Simulation summary

formula & symmetry & system & method & remark & result & measured \\
\hline
half-Heusler TiPdGe & - & at 10 GPa & WC & - & computed minimum direct band gap 1.593 eV & - \\
trigonal BaAlGeH & P3m1 & -1% biaxial strain in the (0001) plane & LDA (VWN) & - & computed minimum direct band gap 1.228 eV & - \\
hexagonal diamond Si & - & +1.5% shear strain between [1-100] and [11-20] & PBEsol & - & avg. NN distance r$_{NN}$ 2.342 angstrom; shortest Si nearest-neighbour distance 2.342 angstrom; distance from silicon to the furthest atom in its first coordination sphere 2.365 angstrom & - \\
trigonal Ca$_2$H$_2$Te & P$\bar{3}$m1 & - & r2SCAN & - & theoretical density 3.27 g/cm3; formation energy with respect to competing phases 101 meV per atom; atomization energy per atom 3.29 eV/atom & - \\
1T-TiSe$_2$ & P$\bar{3}$m1 & two-dimensional (2D) nanosheet, 1 layer & PBE+D3(BJ) & - & work function φ 5.29 eV & - \\
delafossite LaCuO2 & R-3m & - & PBE+U & - & volume 18.6 A^3/atom & volume = 18.10 Å³/atom (diffraction) \\
Sc2Si2B & Cmcm & - & r2SCAN & - & magnetic moment 0.00 Bohr magnetons per atom & - \\
Li4PtH6 & C2/m & - & r2SCAN & - & enthalpy of formation -0.41 eV/atom & - \\
GaPO4 & C2221 & - & r2SCAN & - & magnetic moment 0.00 Bohr magnetons per atom & - \\
fluorite-type PrH$_2$ & - & - & PBE & - & volume 14.3 A^3/atom & volume = 13.80 Å³/atom (diffraction) \\
hexagonal Ba$_3$Rh(CN)$_3$ & P6$_3$/m & - & r2SCAN & - & volume 21.6 A^3/atom & - \\
shandite-type Ni$_3$Sn$_2$S$_2$ & - & +0.75% biaxial strain in the (0001) plane & LDA & - & electronic density of states near the Fermi level (within about 0.2 eV) 0.496 states/eV per atom; total energy per atom referenced to zero strain 0.745 meV per atom; mean in-plane stress σ$_∥$ (positive = tensile) 1.122 GPa & - \\
LiHf2Ir5B2 & P4/mbm & - & PBE & - & volume 13.5 A^3/atom & - \\
Sr3SnTe4 & Fmm2 & - & r2SCAN+rVV10 with independent particles and HSE06's gap, at long wavelengths & - & IPA birefringence Δn(0) in the static limit 0.182; static refractive index in the independent-particle approximation 2.82 & - \\
TlAgS & Pnma & - & r2SCAN & - & volume 24.3 A^3/atom & - \\
Si8SbAs & R3m & - & r2SCAN+rVV10 & - & theoretical density 3.15 g/cm3; formation energy with respect to competing phases 48 meV per atom; atomization energy per atom 4.41 eV/atom & - \\
cubic TaMo & Pm$\bar{3}$m & - & optB88-vdW & - & enthalpy of formation -0.19 eV/atom & - \\
tetragonal Bi$_2$InO$_4$I & P4/mmm & - & r2SCAN & - & volume 18.0 A^3/atom & - \\
orthorhombic K$_2$PtPb & Cmcm & - & r2SCAN+rVV10 & - & theoretical density 6.33 g/cm3; atomization energy per atom 2.90 eV/atom; total density of states (TDOS) at E$_F$ 0.59 per eV per atom & - \\
monoclinic SnGe$_3$Te$_4$ & Cm & - & r2SCAN & - & directionally averaged hole effective mass (harmonic mean) 0.179 m₀ & - \\
cubic BaPb$_4$WO$_8$ & F$\bar{4}$3m & - & r2SCAN & - & magnetic moment 0.00 Bohr magnetons per atom & - \\
tetragonal Sr$_2$SiP$_4$ & I$\bar{4}$2d & - & HSE06 & - & computed energy band gap 1.49 eV & - \\
trigonal Li$_2$SrMgSb$_2$ & P3m1 & - & r2SCAN & without LO-TO splitting & top zone-centre optical mode 370 1/cm & - \\
NdAlO3 & R-3c & - & r2SCAN & - & theoretical density 6.87 g/cm3; formation energy with respect to competing phases -74 meV per atom & density = 6.89 g/cm³ (perovskite, from unit-cell volume) \\